Simulation summary

At the r2SCAN+rVV10 level, a-Ta0.33W0.31Ba0.19Ti0.17O2.285 (remark: a learned potential made the glass; this method failed its lab check; its conductivities tend to be low) shows a diffuson thermal conductivity (Allen-Feldman) at 300 K of 0.476 W m⁻¹ K⁻¹ and a thermal diffusivity a (T = 300 K) of 0.245 mm²/s.
At the HSE06 hybrid DFT level, Ca_{Al}–v_{Al} in α-Al2O3 (space group R-3c) (remark: Ca_Al–v_Al(+3) can rearrange into a lower defect; the host may rearrange around Ca_Al–v_Al(+3); Ca_Al–v_Al(+2) can rearrange into a lower defect; the host may rearrange around Ca_Al–v_Al(+2); Ca_Al–v_Al can rearrange into a lower defect) shows a (2+/3+) defect level above the top of the valence band of 0.10 eV and a (2+/3+) defect level below the bottom of the conduction band of 8.00 eV.
According to HSE06 hybrid DFT, monoclinic Ni2Fe2Pd3 (space group Cm) has a calculated Eg of 0.00 eV.
At the r2SCAN+rVV10 level, a MoSTe/WSSe van der Waals heterostructure shows an interfacial binding energy (Eb) of 17.97 meV Å⁻², a vdW gap width of 3.798 angstrom and an interface dipole energy of -0.047 eV.
At the r2SCAN+rVV10 level, the 193Ir Mössbauer spectrum of Ni5IrSe12 (space group C2/m) shows an Ir IS vs. Ir metal of -0.53 mm/s.
According to r2SCAN meta-GGA, BN (space group F-43m) has an enthalpy of formation of -1.30 eV per atom. When it is measured, the formation enthalpy is -266.9 kJ/mol (powder, 298.15 K, fluorine bomb calorimetry).
According to r2SCAN with HSE06 band edges, substitutional vanadium on the Cu site in tetragonal SrCuSF (space group P4/nmm) (remark: further charges may be stable) has a (+/2+) defect level above the top of the valence band of 0.62 eV, a (+/2+) defect level below the bottom of the conduction band of 2.25 eV, a (0/+) defect level above the top of the valence band of 1.80 eV, a (0/+) defect level below the bottom of the conduction band of 1.07 eV, a (-/0) defect level above the top of the valence band of 2.28 eV and a (-/0) defect level below the bottom of the conduction band of 0.59 eV.
At the r2SCAN meta-GGA level, D023 ZrAl3 shows an a-axis resistivity at 300 K of 8.5 micro-ohm cm and a c-axis resistivity at 300 K of 17 micro-ohm cm. Experiment gives ZrAl3 (I4/mmm) a resistivity of 17 μΩ cm (293 K).
According to r2SCAN+SOC, B3 BeTe has a spin-orbit split-off energy of 0.93 eV, a spin splitting ΔEVB of 0.00 meV and a CB spin splitting of 0.00 meV.
At the r2SCAN meta-GGA level, orthorhombic Y2Mg (space group Cmcm) shows a shear modulus of 20.4 GPa, an elastic modulus of 52.7 GPa, a Poisson ratio (ν) of 0.29, a calculated density of 3.80 g/cc, an incompressibility K of 42.5 GPa and a Ranganathan–Ostoja-Starzewski anisotropy index of 6.1.
According to GGA-PBEsol, trigonal Ti3VC2Si2 (space group P3m1) (in the Ti3VC2Ge2 lattice) has a ρ(300 K) of 32.2 micro-ohm cm.
At the r2SCAN+rVV10 level, V (110) bonded to HfO2 (210) (polar orthorhombic hafnia type) shows an interfacial spacing d of 1.38 angstrom.